DFT results

| Compound | Space group | Case | Method | Computed bandgap [eV] | measured |
|---|---|---|---|---|---|
| Mg2HgCdS4 | P-42m | - | HSE | 2.5 | - |
| Al2PSb | Pmn2_1 | in the Ga2PSb lattice | DFT-LDA | 0.4 | - |
| AmS2O9 | P-1 | - | HSE | 2.8 | - |
| CsPb2BiBr8 | P2/m | - | HSE | 2.9 | - |
| ZrNiSn half-Heusler | - | - | r²SCANh | 0.9 | band gap = 0.46 eV (activation of high-temperature resistivity) |
| MgAg2 | C2/c | - | N12 | 0.0 | - |
| Ru3GaC | Pm-3m | in the Co3GaC lattice | HSE | 0.0 | - |
| ilmenite NiTiO3 | R-3 | at the r2SCAN+U geometry | r²SCANh | 3.8 | - |
| SrRu2Ge2 | I4/mmm | - | HSE | 0.0 | - |
| La3Hf2N6 | I4/mmm | - | r²SCAN | 0.0 | - |
| Al2SSeTe | Cm | - | r²SCAN | 1.7 | - |
| AlIn3Se4 | P1 | - | r²SCAN0 | 2.5 | - |
| Sr3SiN3 | R-3 | - | HSE | 0.6 | - |
| C2H8NCl | P2_1/m | - | HSE | 7.1 | - |
| MgV2O6 | Amm2 | - | HSE | 3.7 | - |
| AgAlSi2O6 | C2/c | - | r²SCAN | 2.9 | - |
| Ta3NbCo8Ga4 | Pm-3m | non-spin-polarized | MS-B86bl | 0.0 | - |
| rock-salt LiBr | Fm-3m | on the r2SCAN structure | LC-ωPBE | 11.3 | band gap = 7.6 eV |
| SnGeSi7C3 | Cm | - | HSE | 0.0 | - |
| CaCu2O2 | P41212 | - | HSE | 3.1 | - |
| BaAuSi3 | I4mm | - | WC | 0.0 | - |
| TiO2 | I-42d | - | DD-r²SCANH | 6.2 | TiO2 (phase not stated): band gap = 3.0 eV (298 K) |
| Y3PdGa2 | P4/mmm | - | GGA-PBEsol | 0.0 | - |
| SrLaAsSe | C2 | - | r²SCAN | 0.6 | - |
| Y3SnC | Pm-3m | - | PBEsol+SOC | 0.0 | - |
| ThOI | R-3m | - | r²SCAN+rVV10 | 0.7 | - |
| CoGe2 | Cmce | - | r²SCAN | 0.0 | CoGe2 (phase not stated): band gap = 0 eV (metallic, no gap) |
| LiTa3Ir4Sb4 | I-42m | - | HSE | 1.3 | - |
| AuAg2In | F222 | - | HSE | 0.0 | - |
| Sr2IrO5 | Pnma | - | HSE | 2.0 | - |
| SnAs2Te4 | Cmcm | - | HSE | 0.1 | - |
| WS3 | P-1 | - | HSE06+D3(BJ) | 0.0 | - |